Al2Se5 in I4/m, tetragonal; PET-OMAD-S (machine-learned potential); lowest Γ-point phonon frequency excluding acoustic modes (imaginary reported as negative): 99.30 cm-1; direction-averaged CLTE at 300 K: 9.409 10⁻⁶/K; CTE perpendicular to c at 300 K: 8.057 10⁻⁶/K; CTE ∥ c at 300 K: 12.11 10⁻⁶/K; Grüneisen parameter at 300 K: 0.418; heat capacity at 300 K under constant pressure: 161.91 J/(mol K)
AlInSe2 in Cc, monoclinic; PBEsol; lowest Γ-point phonon frequency excluding acoustic modes (imaginary reported as negative): 36.68 cm-1; direction-averaged CLTE at 300 K: 18.67 10⁻⁶/K; Grüneisen parameter at 300 K: 0.891; heat capacity at 300 K under constant pressure: 94.96 J/(mol K); entropy at 298.15 K: 166.00 J/(mol K)
AlAuTi in F-43m, cubic; PBEsol; lowest Γ-point phonon frequency excluding acoustic modes (imaginary reported as negative): 228.5 cm-1; direction-averaged CLTE at 300 K: 7.938 10⁻⁶/K; Grüneisen parameter at 300 K: 1.511; heat capacity at 300 K under constant pressure: 68.88 J/(mol K); entropy at 298.15 K: 86.76 J/(mol K); birefringence n∥ − n⊥ relative to the optic axis: 0.000
A15 Nb3Te; PBEsol; lowest Γ-point phonon frequency excluding acoustic modes (imaginary reported as negative): 116.4 cm-1; direction-averaged CLTE at 300 K: 7.728 10⁻⁶/K; Grüneisen parameter at 300 K: 1.937; heat capacity at 300 K under constant pressure: 96.84 J/(mol K); entropy at 298.15 K: 128.20 J/(mol K)
CuAu-type copper indium sulfide (CuInS2); PBEsol; lowest Γ-point phonon frequency excluding acoustic modes (imaginary reported as negative): 65.20 cm-1; direction-averaged CLTE at 300 K: 6.915 10⁻⁶/K; Grüneisen parameter at 300 K: 0.871; heat capacity at 300 K under constant pressure: 91.92 J/(mol K); entropy at 298.15 K: 132.36 J/(mol K)
AsGa3P2 in Imm2, orthorhombic; r²SCAN; lowest Γ-point phonon frequency excluding acoustic modes (imaginary reported as negative): 92.92 cm-1; direction-averaged CLTE at 300 K: 5.440 10⁻⁶/K; Grüneisen parameter at 300 K: 0.773; heat capacity at 300 K under constant pressure: 133.74 J/(mol K); entropy at 298.15 K: 165.78 J/(mol K)
calcium tungsten oxide (CaWO4) in I41/amd, tetragonal; r²SCAN; lowest Γ-point phonon frequency excluding acoustic modes (imaginary reported as negative): 69.89 cm-1; direction-averaged CLTE at 300 K: 7.061 10⁻⁶/K; Grüneisen parameter at 300 K: 0.826; heat capacity at 300 K under constant pressure: 114.66 J/(mol K); entropy at 298.15 K: 139.08 J/(mol K); vs measured: CaWO4 (I41/a): heat capacity 114.1 J/(mol K) (single crystal, 298.15 K, adiabatic calorimetry), standard entropy 126.4 J/(mol K) (298.15 K, evaluated compilation); CaWO4 (scheelite, I41/a): linear thermal expansion coefficient 14.1 10⁻⁶/K (polycrystal, 298 to 1123 K, dilatometry); CaWO4 (tetragonal, I41/a): Grüneisen parameter 1.177 (293 K, Hill average of single-crystal elastic constants)
Cd2S3Sn in P-3m1, trigonal; PBEsol; lowest Γ-point phonon frequency excluding acoustic modes (imaginary reported as negative): 67.38 cm-1; direction-averaged CLTE at 300 K: 19.41 10⁻⁶/K; CTE perpendicular to c at 300 K: 15.64 10⁻⁶/K; CTE ∥ c at 300 K: 26.95 10⁻⁶/K; Grüneisen parameter at 300 K: 2.283; heat capacity at 300 K under constant pressure: 149.28 J/(mol K)